* Be2PtIr (Fm-3m): r2SCAN mean atomic volume 11.0 Å³ per atom
* C15 NaPt2 (Fd-3m): LDA mean atomic volume 16.9 Å³ per atom [lab value: volume = 17.45 Å³/atom (diffraction)]
* Ruddlesden-Popper SnSr2O4 (I4/mmm): r2SCAN mean atomic volume 14.8 Å³ per atom
* KTlO2 (R-3m): PET-MAD-S 1.6 (machine-learned potential) mean atomic volume 15.7 Å³ per atom
* Pt3AgO6 (R-3m): r2SCAN mean atomic volume 13.1 Å³ per atom
* LiZnGa (P-6m2): PBEsol mean atomic volume 15.2 Å³ per atom
* Th2Ag2TlPb (P3m1): r2SCAN mean atomic volume 25.9 Å³ per atom
* BiLiI (R-3m): r²SCAN+rVV10 mean atomic volume 34.1 Å³ per atom